Simulation summary

[HSE06] KHgF3 (potassium mercury fluoride) [Pm-3m, No. 221]: theoretical bandgap = 2.27 eV
[GW (G₀W₀@PBE)] InAl2P3 [P3m1]: theoretical bandgap = 1.93 eV
[LAK] SnSb2Te4 [I-4m2, No. 119]: theoretical bandgap = 0.00 eV
[vdW-DF-cx] AuCl (gold chloride) [Cmme, No. 67]: theoretical bandgap = 1.64 eV
[HSE06] BAsO4 [C222_1, No. 20]: theoretical bandgap = 6.48 eV
[HSE06@PBE] HfSnO4 (hafnium tin oxide) [I4_1md, No. 109]: theoretical bandgap = 4.06 eV
[HSE06@PBE] Ba3B2As4 [P212121], at 4 GPa: theoretical bandgap = 1.38 eV
[LDA] defect chalcopyrite Al2ZnSe4: theoretical bandgap = 2.07 eV; vs experiment: band gap = 3.52 eV (13 K, optical energy gap)
[DD-r2SCANH with spin-orbit coupling] La2MgO4 [P42/ncm]: theoretical bandgap = 5.41 eV
[HSE06] half-Heusler ZnLiAs: theoretical bandgap = 1.60 eV; vs experiment: band gap = 1.51 eV
[r2SCAN+rVV10] KCd2Bi2 intermetallic [I4/mmm, No. 139]: theoretical bandgap = 0.00 eV
[GW (G₀W₀@HSE06)] KIO [Cmcm, No. 63]: theoretical bandgap = 3.55 eV
[HSE06] CsAuTe2 [Cmcm]: theoretical bandgap = 1.33 eV
[PBEsol] wurtzite AlN, under biaxial strain of +1% in the (0001) plane: theoretical bandgap = 3.87 eV; vs experiment: unstrained AlN (wurtzite, P63mc): band gap = 5.9 eV (300 K)
[LDA] In2AlAs3 (indium aluminum arsenide) [Imm2, No. 44], (100) surface, slab thickness = 4.2 Å: theoretical bandgap = 1.61 eV
[HSE06] BAsO3 [P2_13, No. 198]: theoretical bandgap = 6.38 eV